Calculated properties

formula	space group	case	theory	result	experiment
MgCdZn2S4	#7	-	r²SCANh	calculated smallest valence-to-conduction band separation at the same k-point 3.35 eV; bandgap calculated with spin–orbit coupling (SOC) 3.33 eV; ρ_calc 3.79 g/cm3; energy above the convex hull of competing phases 14 meV atom⁻¹	-
LaBiSnO6	#163	-	HSE06	calculated smallest valence-to-conduction band separation at the same k-point 3.74 eV; bandgap calculated with spin–orbit coupling (SOC) 3.64 eV; calculated min. direct gap (incl. SOC) 3.73 eV	-
La2MnSbO7	#74	-	HSE06	calculated smallest valence-to-conduction band separation at the same k-point 1.49 eV; bandgap calculated with spin–orbit coupling (SOC) 1.49 eV	-
Mn2UNpO8	#65	-	HSE06	calculated smallest valence-to-conduction band separation at the same k-point 1.37 eV	-
Na2InSn2Cl7	#44	-	HSE06	calculated smallest valence-to-conduction band separation at the same k-point 2.68 eV; bandgap calculated with spin–orbit coupling (SOC) 2.59 eV; calculated min. direct gap (incl. SOC) 2.59 eV	-
Rb2PbW3O12	#166	-	HSE06	calculated smallest valence-to-conduction band separation at the same k-point 3.92 eV; bandgap calculated with spin–orbit coupling (SOC) 3.66 eV; calculated min. direct gap (incl. SOC) 3.84 eV	-
CoRh5S8	#216	-	HSE06	calculated smallest valence-to-conduction band separation at the same k-point 1.08 eV	-
orthorhombic ZnSiN2	#33	with r2SCAN cell and atomic positions	G₀W₀@r²SCAN	calculated smallest valence-to-conduction band separation at the same k-point 5.55 eV	-
trirutile-type Li2MoF6	#136	-	HSE06	calculated smallest valence-to-conduction band separation at the same k-point 2.29 eV	-
K3NbF8	#186	-	r2SCAN	calculated smallest valence-to-conduction band separation at the same k-point 3.47 eV	-
Tl3AgBe2F8	#164	-	HSE06	calculated smallest valence-to-conduction band separation at the same k-point 4.98 eV; bandgap calculated with spin–orbit coupling (SOC) 4.83 eV; calculated min. direct gap (incl. SOC) 4.83 eV	-
RbCaScS3	#11	-	r²SCANh	calculated smallest valence-to-conduction band separation at the same k-point 2.89 eV; ρ_calc 3.04 g/cm3; energy above the convex hull of competing phases 36 meV atom⁻¹	-
Rb3LiPa2S6	#12	-	HSE06	calculated smallest valence-to-conduction band separation at the same k-point 2.19 eV	-
Ga6W11Te6S22	#174	-	HSE06	calculated smallest valence-to-conduction band separation at the same k-point 1.20 eV	-
CuFeSeS	#24	-	r²SCAN+rVV10	calculated smallest valence-to-conduction band separation at the same k-point 0.51 eV	-
Rb2TeSe2	#44	-	HSE06	calculated smallest valence-to-conduction band separation at the same k-point 1.22 eV; bandgap calculated with spin–orbit coupling (SOC) 1.15 eV; calculated min. direct gap (incl. SOC) 1.20 eV	-
K2TaNbO6	#99	-	r2SCAN	calculated smallest valence-to-conduction band separation at the same k-point 2.31 eV; bandgap calculated with spin–orbit coupling (SOC) 2.25 eV	KTa0.5Nb0.5O3 (alloy): band gap = 3.6 eV
Rb2SrNpO4	#10	-	HSE06	calculated smallest valence-to-conduction band separation at the same k-point 3.10 eV	-
Ca3PuBr8	#166	-	r²SCAN+rVV10	calculated smallest valence-to-conduction band separation at the same k-point 0.38 eV; bandgap calculated with spin–orbit coupling (SOC) 0.00 eV	-
luzonite (Cu3AsS4)	-	-	HSE06	calculated smallest valence-to-conduction band separation at the same k-point 1.25 eV; ρ_calc 4.43 g/cm3; energy above the convex hull of competing phases -31 meV atom⁻¹	band gap = 1.2 eV, density = 4.478 g/cm³ (luzonite, X-ray density)
Rb2TlVSe4	#121	-	r²SCAN+rVV10	calculated smallest valence-to-conduction band separation at the same k-point 1.63 eV; bandgap calculated with spin–orbit coupling (SOC) 1.55 eV	-
ZrSeS	#31	-	HSE06	calculated smallest valence-to-conduction band separation at the same k-point 1.46 eV; bandgap calculated with spin–orbit coupling (SOC) 1.29 eV	ZrSeS (P-3m1): band gap = 1.46 eV (single crystal, n-type, approximate)
CdBeGe2N4	I-4	-	HSE06	calculated smallest valence-to-conduction band separation at the same k-point 2.99 eV	-
GaSbO3	#14	-	HSE06	calculated smallest valence-to-conduction band separation at the same k-point 3.24 eV; bandgap calculated with spin–orbit coupling (SOC) 3.20 eV; ρ_calc 5.96 g/cm3; energy above the convex hull of competing phases 55 meV atom⁻¹	-
Mo3SeBr7	#156	-	HSE06	calculated smallest valence-to-conduction band separation at the same k-point 2.68 eV	-
SiPN3	#31	-	HSE06	calculated smallest valence-to-conduction band separation at the same k-point 5.43 eV	-
RbBaAlF6	#163	-	HSE06	calculated smallest valence-to-conduction band separation at the same k-point 8.30 eV; bandgap calculated with spin–orbit coupling (SOC) 8.31 eV	-
ZrGeTe3Se	Cmc21	-	HSE06	calculated smallest valence-to-conduction band separation at the same k-point 1.07 eV; bandgap calculated with spin–orbit coupling (SOC) 0.85 eV; calculated min. direct gap (incl. SOC) 0.99 eV	-
ordered CdTe0.75S0.25	#25	-	HSE06	calculated smallest valence-to-conduction band separation at the same k-point 1.35 eV; bandgap calculated with spin–orbit coupling (SOC) 1.14 eV; calculated min. direct gap (incl. SOC) 1.14 eV	-
CsGeB3O7	#33	-	r²SCAN+D4	calculated smallest valence-to-conduction band separation at the same k-point 5.57 eV	band gap = 5.76 eV
Li2MnCr(PO4)2	#11	-	r²SCAN+U	calculated smallest valence-to-conduction band separation at the same k-point 1.81 eV	-
Sr2MnAs2	#72	-	HSE06	calculated smallest valence-to-conduction band separation at the same k-point 1.81 eV	-